First-principles data

Nb (Im-3m)
functional: DFT-PBEsol
mean linear expansion coefficient α at 300 K: 7.029 ppm/K
average Grüneisen parameter at 300 K: 1.641
Cp (300 K): 25.05 J/(mol K)
298.15 K entropy: 35.41 J/(mol K)
lab value: linear thermal expansion coefficient = 7.31 10⁻⁶/K (293 K), Grüneisen parameter = 1.59 (bcc), heat capacity = 24.6 J/(mol K) (298.15 K, evaluated compilation), standard entropy = 36.55 J/(mol K) (A2 (bcc), 298 K)

rock-salt PbTe (Fm-3m)
functional: PET-OMAD-S (machine-learned potential)
mean linear expansion coefficient α at 300 K: 25.32 ppm/K
average Grüneisen parameter at 300 K: 2.518
Cp (300 K): 52.22 J/(mol K)
298.15 K entropy: 111.02 J/(mol K)
lab value: linear thermal expansion coefficient = 19.8 10⁻⁶/K (cubic, 300 K), Grüneisen parameter = 2.03 (rocksalt, X-ray diffraction), heat capacity = 50.6 J/(mol K) (cubic, 298 K), standard entropy = 110 J/(mol K) (298.15 K, evaluated compilation)

perovskite Ti3AlC
functional: DFT-PBEsol
mean linear expansion coefficient α at 300 K: 6.118 ppm/K
average Grüneisen parameter at 300 K: 1.244
Cp (300 K): 103.80 J/(mol K)
298.15 K entropy: 107.65 J/(mol K)

B1 calcium monosulfide (CaS)
functional: DFT-PBE
mean linear expansion coefficient α at 300 K: 14.53 ppm/K
average Grüneisen parameter at 300 K: 1.510
Cp (300 K): 47.20 J/(mol K)
298.15 K entropy: 57.68 J/(mol K)
lab value: linear thermal expansion coefficient = 17 10⁻⁶/K (rock salt, 298 K), heat capacity = 11.34 cal/(mol K) (298 K), standard entropy = 56.5 J/(mol K) (B1, 298 K)

half-Heusler magnesium silver antimonide (MgAgSb)
functional: DFT-PBEsol
mean linear expansion coefficient α at 300 K: 16.26 ppm/K
average Grüneisen parameter at 300 K: 1.848
Cp (300 K): 74.31 J/(mol K)
298.15 K entropy: 118.23 J/(mol K)
lab value: linear thermal expansion coefficient = 21 10⁻⁶/K (300 to 693 K, high-temperature powder X-ray diffraction)

Mg2AgRh (No. 225)
functional: PET-OMAD-S (machine-learned potential)
mean linear expansion coefficient α at 300 K: 16.86 ppm/K
average Grüneisen parameter at 300 K: 1.961
Cp (300 K): 95.44 J/(mol K)
298.15 K entropy: 132.92 J/(mol K)

Mg3CdTe4 (No. 215)
functional: DFT-PBEsol
mean linear expansion coefficient α at 300 K: 3.953 ppm/K
average Grüneisen parameter at 300 K: 0.381
Cp (300 K): 189.76 J/(mol K)
298.15 K entropy: 328.16 J/(mol K)

YCd (No. 221)
functional: DFT-PBEsol
mean linear expansion coefficient α at 300 K: 11.95 ppm/K
average Grüneisen parameter at 300 K: 1.389
Cp (300 K): 51.02 J/(mol K)
298.15 K entropy: 91.98 J/(mol K)

Zr3TiN4 (No. 221)
functional: PET-OMAD-S (machine-learned potential)
mean linear expansion coefficient α at 300 K: 6.862 ppm/K
average Grüneisen parameter at 300 K: 1.719
Cp (300 K): 157.68 J/(mol K)
298.15 K entropy: 149.68 J/(mol K)

Be3HgTe4 (No. 215)
functional: DFT-PBEsol
mean linear expansion coefficient α at 300 K: 7.900 ppm/K
average Grüneisen parameter at 300 K: 0.897
Cp (300 K): 176.96 J/(mol K)
298.15 K entropy: 264.08 J/(mol K)

rock-salt lead monoselenide (PbSe), external pressure of 2 GPa
functional: DFT-PBE
mean linear expansion coefficient α at 300 K: 17.04 ppm/K
average Grüneisen parameter at 300 K: 2.010
Cp (300 K): 50.62 J/(mol K)
298.15 K entropy: 100.36 J/(mol K)
lab value: PbSe (Fm-3m) at ambient pressure: standard entropy = 106.7 J/(mol K) (298.15 K, second-law value extrapolated from high temperature, electrochemical cell EMF); PbSe (NaCl type, Fm-3m) at ambient pressure: linear thermal expansion coefficient = 20 10⁻⁶/K, Grüneisen parameter = 1.65, heat capacity = 50.3 J/(mol K) (300 K)

rock-salt stannous selenide (SnSe)
functional: PET-OMAD-S (machine-learned potential)
mean linear expansion coefficient α at 300 K: 22.45 ppm/K
average Grüneisen parameter at 300 K: 2.367
Cp (300 K): 51.40 J/(mol K)
298.15 K entropy: 96.44 J/(mol K)
lab value: SnSe (Pnma): standard entropy = 88.7 J/(mol K) (298 K); SnSe (orthorhombic, Pnma): heat capacity = 12.7 cal/(mol K) (300 K)